Simulation summary

triclinic YAlIn2F8 (space group P-1, No. 2)
functional: r2SCAN
ΔHf: -3.36 eV atom⁻¹

orthorhombic Ti3Ru2PtFe3Al3 (space group Imm2, No. 44)
functional: r2SCAN
ΔHf: -0.64 eV atom⁻¹

orthorhombic Na2LiTlI4 (space group Cmmm, No. 65)
functional: LDA
ΔHf: -1.33 eV atom⁻¹

monoclinic ordered Sr0.2Ba0.8O (space group C2/m, No. 12)
functional: PBEsol
ΔHf: -2.67 eV atom⁻¹

CsCl-type PdIn
functional: r2SCAN
ΔHf: -0.57 eV atom⁻¹
experiment: formation enthalpy -122.8 kJ/mol (powder, 320 K, liquid-tin solution calorimetry)

orthorhombic ordered Lu2Se1.5S1.5 (space group Pmc2_1, No. 26)
functional: PET-OMat-S (machine-learned potential)
ΔHf: -1.87 eV atom⁻¹

trigonal SnAu2InBi (space group P3m1, No. 156)
functional: MACE-MPA-0 (machine-learned potential)
ΔHf: -0.06 eV atom⁻¹

tetragonal MgIn2Te4 (magnesium indium telluride) (space group I-4, No. 82)
functional: r²SCAN+rVV10
ΔHf: -0.61 eV atom⁻¹

triclinic VWMo2S6Se2 (space group P1, No. 1)
functional: HSE06+D3(BJ)
ΔHf: -0.96 eV atom⁻¹

tetragonal Co4CuSn5 (space group P4/mmm, No. 123)
functional: PBEsol
ΔHf: 0.13 eV atom⁻¹

BaAg3Al2 (space group Cmcm)
functional: r2SCAN
ΔHf: -0.29 eV atom⁻¹

monoclinic PbSi4C4Sn (space group Cm, No. 8)
functional: LDA
remark: doubtful: it includes the strain energy of another functional's geometry
ΔHf: 0.45 eV atom⁻¹

C8H4P2 (space group P21/c)
functional: PET-MAD-S 1.6 (machine-learned potential)
remark: doubtful: it includes the strain energy of another functional's geometry
ΔHf: 0.31 eV atom⁻¹

Zn0.25Cd0.75SnAs2 (space group I-42d, No. 122), disordered solid solution
functional: r²SCAN+rVV10
ΔHf: -0.19 eV atom⁻¹

monoclinic ThPo2Br2 (space group C2/m, No. 12)
functional: r²SCAN+rVV10
ΔHf: -1.31 eV atom⁻¹

tetragonal Ta5Rh (space group P4/mmm, No. 123)
functional: PBEsol
ΔHf: -0.19 eV atom⁻¹